Calculated properties

Formula & Symmetry & System & observed & Functional & Result \\
\hline
KAcTe$_4$ & P4/nbm, #125 & - & - & r²SCAN+rVV10 & EFG V$_{zz}$ (K) -0.139 ×10²¹ V/m²; potassium electric field gradient (EFG) asymmetry parameter 0.00; size of the K NMR quadrupolar coupling C$_Q$ 0.202 MHz; highest ν$_{NQR}$(K) 0.101 MHz; EFG V$_{zz}$ (Ac) 2.33 ×10²¹ V/m²; actinium electric field gradient (EFG) asymmetry parameter 0.00 \\
FeON & I4/mmm, #139 & at 300 K & - & r2SCAN meta-GGA & phonon thermal conductivity in the a direction inside one 100 nm grain 7.9 W/mK; b-axis lattice thermal conductivity of a single 100 nm grain 7.9 W/mK; κ$_L$ along c in a single 100 nm grain 5.0 W/mK \\
CoZnSn & P2$_1$/m, #11 & - & - & r2SCAN meta-GGA & occupation n_3d per Co atom 8.0; occupied Co 3d band center relative to the Fermi level -2.21 eV; occupation n_3d per Zn atom 10; occupied Zn 3d band center relative to the Fermi level -7.55 eV; occupation n_5s per Sn atom 1.6; occupied Sn 5s band center relative to the Fermi level -7.68 eV \\
CuZnHgBSe4 & I-4 & -1% uniaxial strain along [100] & - & HSE06 hybrid DFT & calculated direct gap E$_g$,dir 1.328 eV; direction-averaged hole mass m$_h$ (harmonic mean) 0.314 m₀ \\
Pt$_2$PdNi$_4$ & C2/m, #12 & spins alternating (010) planes & - & BEEF-vdW & calculated band gap 0.00 eV \\
Y$_6$Ga$_2$S$_3$ & C2/m, #12 & - & - & r2SCAN meta-GGA & ε″ (interband, 3 eV) 7.1; ε″ (interband, 5 eV) 6.0 \\
SrCaPdZn & R3m, #160 & - & - & r²SCAN+rVV10 & energy of exfoliation 46.1 meV/Å²; exfoliation energy per atom 189 meV per atom; interlayer binding energy for an energetically more favourable stacking 46.4 meV/Å²; monolayer DOS at E$_F$ 0.57 per eV per atom; electrostatic potential step across the monolayer 0.15 eV \\
LaNi$_3$ZnAl & P2/m, #10 & - & - & r2SCAN meta-GGA & plasma frequency 4.30 eV; square root of the mean-square Fermi velocity 4.16 ×10⁵ m/s; ρλ 11.8 ×10⁻¹⁶ Ω m²; minimum plasma frequency 4.11 eV; plasma frequency along the direction where it is highest 4.41 eV; ρ × λ (best axis) 11.1 ×10⁻¹⁶ Ω m² \\
α-SnO & P4/nmm & sheet, 1 layer & SnO (P4/nmm): optical gap 4.2 eV (nanostructure, 1 layer, electron energy-loss onset) & r²SCAN+rVV10 & calculated band gap 3.38 eV \\
SrLaAsSe & R3m & La vacancy & - & r²SCAN+rVV10 with HSE06 band edges & zero-phonon line energy E$_{ZPL}$ for capture of an electron by the defect with charge -2 0.69 eV; d$_{FC}$ (electron capture, initial charge state -2) 0.27 eV; average phonon energy for electron capture in charge state -2 18 meV; lower bound on the Huang–Rhys factor S for electron capture in charge state -2 14.8; classical energy barrier to non-radiative electron capture by the defect in charge state -2 0.16 eV; vertical emission energy for radiative electron capture by the -2 state 0.42 eV \\
tetragonal Bi$_2$OS$_2$(001) on cubic Ge(100) & - & - & - & r²SCAN+rVV10 & smallest cross-interface atomic separation 2.44 angstrom \\
HgCd4Se5 & R3m & at 300 K & - & r²SCAN+rVV10 & frequency at which the normalised accumulated lattice thermal conductivity reaches 50% 38 1/cm; frequency at which the normalised accumulated lattice thermal conductivity reaches 90% 93 1/cm \\
Sr2Mg3Bi4 & Cmce & - & - & r²SCAN+rVV10 & first-neighbor distance r(Mg–Bi) 2.90 angstrom; first-neighbor distance r(Sr–Bi) 3.46 angstrom \\
CaYNi & Cmcm, #63 & - & - & r2SCAN meta-GGA & reflectivity (450 nm) 53 %; reflectivity (550 nm) 59 %; reflectivity (633 nm) 56 %; reflectivity (650 nm) 55 % \\
Ca2MgNi3As4 & P-4m2 & - & - & r2SCAN meta-GGA & product of resistivity and electron mean free path along the least favourable axis 46.6 ×10⁻¹⁶ Ω m² \\
NaPbF$_3$ & R3c, #161 & - & - & r²SCAN, harmonic & highest lattice vibrational frequency from the r2SCAN meta-GGA 382 1/cm; lowest cell-doubling phonon frequency (r2SCAN, negative if imaginary) 26 1/cm; r2SCAN first phonon gap ω$_{top}$/ω$_{bottom}$ (no gap = 1) 1.28; volumetric lattice heat capacity C$_V$/V at 298 K from r2SCAN harmonic phonons 2.408 MJ/(m³·K) \\